Crystal	Symmetry	Case	Theory	Remark	Result	lab value
Zr5Co2Ir	I4/mcm	-	DFT (r2SCAN)	-	ρ × λ (worst axis) 21.6 ×10⁻¹⁶ Ω m²	-
SrCa2YPt	P4/mmm	-	DFT (r2SCAN)	-	σ_abs/V for a small spherical nanoparticle in water at λ = 400–700 nm 41 μm²/μm³; σ_abs/V for a small spherical nanoparticle in water at λ = 700–1350 nm 7.4 μm²/μm³	-
Ce1 Cl8 Cs1 Cu2	C2/m	-	r²SCAN+U	-	ΔE_hull 98 meV/atom; theoretical density 2.95 g/cc	-
Ge1 Pd5 Ti6	Cmmm	-	DFT (r2SCAN)	-	g(E_F) 0.74 per eV per atom	-
AgSeO3	P-1	-	r²SCAN+D3(BJ)	doubtful: it relaxed to a cell whose proportions differ from the given one's by over 8%	lowest Γ-point phonon frequency excluding acoustic modes (imaginary reported as negative) 69.39 cm⁻¹	-
Co3 Ga2 Ta1	P3̄m1	-	DFT (r2SCAN)	-	average interband ε_2 from 800 to 2500 nm 21.5; average C_abs/V of a small sphere in water (λ = 700–1350 nm) 3.19 μm² per μm³; average C_abs/V of a small sphere in water (λ = 400–700 nm) 8.2 μm² per μm³	-
Al2 Ti1	Cmmm	-3% biaxial strain in the (100) plane	EAM (force field)	-	lowest Γ-point phonon frequency excluding acoustic modes (imaginary reported as negative) 187.9 cm⁻¹	-
Fe1 Ir1 Rh6	P4/mmm	-	DFT (r2SCAN)	-	Fermi-level DOS projected onto Fe 3d orbitals (per eV per Fe atom) 0.40; Fermi-level DOS projected onto Rh 4d orbitals (per eV per Rh atom) 0.78; Fermi-level DOS projected onto Ir 5d orbitals (per eV per Ir atom) 1.02	-
C₂₂H₂₈N₂O₄	P1̄	-	r²SCAN+rVV10	-	N-site V_zz -7.24 ×10²¹ V/m²; η of the EFG at N 0.07; N NQCC (absolute value) 3.58 MHz; highest nuclear quadrupole resonance frequency of nitrogen 2.75 MHz	-
Ni2 O7 Y2	Fd3̄m	at 300 K	r²SCAN+U	-	cubic anharmonic force as a percentage of the harmonic force at classical thermal displacements 13; four-phonon scattering as a percentage of all scattering of heat-carrying phonons 11; percentage of lattice thermal conductivity from wave-like tunnelling 5	-
Co1 Ge4 Ir2 (001)	C2/m	11.1 Å film	DFT (r2SCAN)	-	D(E) averaged from about 0.2 eV below to about 0.2 eV above E_F 0.468 states/eV per atom	-
La3(TeO6)(BO3)	P63	electrons	r²SCAN+SOC	-	highest power factor normalised by the relaxation time at 300 K 3.6 ×10¹⁰ W/(m K² s); highest power factor normalised by the relaxation time at 600 K 6.7 ×10¹⁰ W/(m K² s); highest power factor normalised by the relaxation time at 900 K 6.9 ×10¹⁰ W/(m K² s)	-
Ag1 Cu1 O2	P2₁/c	-	DFT (r2SCAN)	-	B/G 3.11; longitudinal elastic wave velocity (v_l) 4.44 km s⁻¹; transverse sound velocity 2.11 km s⁻¹; mean acoustic wave velocity 2.37 km s⁻¹; Debye temperature 312 K; theoretical minimum κ_L 0.94 W m⁻¹ K⁻¹	-
O1 Os1 P1 Pa1	P4/nmm	-	DFT (r2SCAN)	-	P-site V_zz -3.52 ×10²¹ V/m²; η of the EFG at P 0.00; O-site V_zz -0.23 ×10²¹ V/m²; η of the EFG at O 0.00; O NQCC (absolute value) 0.143 MHz; highest nuclear quadrupole resonance frequency of oxygen 0.043 MHz	-
Cu1 Si2 V5	P4̄m2	-	DFT (PBEsol)	-	D(E) averaged from about 0.2 eV below to about 0.2 eV above E_F 0.808 states/eV per atom	-
C14H13CoNO7	P-1	-	r²SCAN+rVV10	-	H–O nearest-neighbor distance 0.98 angstrom; H–C nearest-neighbor distance 1.08 angstrom; C–O nearest-neighbor distance 1.25 angstrom; N–C nearest-neighbor distance 1.35 angstrom; shortest C–C bond length 1.37 angstrom; Co–O nearest-neighbor distance 2.04 angstrom	-
SrRu2SiP	I4mm	-	DFT (r2SCAN)	metallic, and in good metals electrons carry most of the heat	electronic part of the thermal conductivity at 300 K derived from the electrical resistivity via the W–F law 34 W m⁻¹ K⁻¹; B/G 1.23; longitudinal elastic wave velocity (v_l) 5.26 km s⁻¹; transverse sound velocity 3.29 km s⁻¹; mean acoustic wave velocity 3.62 km s⁻¹; Debye temperature 412 K; theoretical minimum κ_L 0.96 W m⁻¹ K⁻¹	-
C1 S2 Se1 Y4	P2/m	-	hybrid DFT (HSE06)	doubtful: it includes the strain energy of another functional's geometry	E_form -1.81 eV per atom	-
CoCu	R-3m	-	DFT (r2SCAN)	-	magnetisation μ_0M 0.95 T; spin polarization at E_F -49 %	-
Ba2 Pd3 Zn1	Pmm2	-	DFT (r2SCAN)	-	ρ × λ (worst axis) 45.8 ×10⁻¹⁶ Ω m²	-
Ca4Sb2N	I4/mmm	(100) surface, 7.1 Å film	DFT (PBEsol)	-	γ_surf 0.83 J/m2	-
alpha-quartz germanium dioxide	-	+3% biaxial strain in the (0001) plane	DFT (LDA)	-	lowest Γ-point phonon frequency excluding acoustic modes (imaginary reported as negative) 108.7 cm⁻¹; direction-averaged optical dielectric constant 3.231; orientationally averaged refractive index in the long-wavelength limit 1.798; birefringence n_∥ − n_⊥ relative to the optic axis 0.024	unstrained GeO2 (P42/mnm): electronic permittivity = 4.4 (along c); unstrained GeO2 (hexagonal, P3121): size of the birefringence = 0.04; unstrained GeO2 (quartz, P3121): refractive index = 1.735
silver diphosphide (AgP₂)	P2₁/c	-	DFT (r2SCAN)	-	bulk elastic modulus 72 GPa	-
B1 Ca1 N3 Sr2	P4/mmm	Ca-on-Sr antisite (Ca_Sr), in the growth that favours it most	r²SCAN with HSE06 band edges	-	formation energy (charge 0, Fermi level at VBM) 0.00 eV; formation energy (charge -1, Fermi level at VBM) 2.17 eV	-